Calculated properties

1. Sc6S2OSe6 (Imm2): hybrid DFT (HSE06) atomic volume 32.1 Å3/atom
2. gamma′-TiNi<sub>3</sub>: HISS atomic volume 11.2 Å3/atom; vs measured: TiNi3 (P63/mmc): volume 11.67 Å³/atom (diffraction)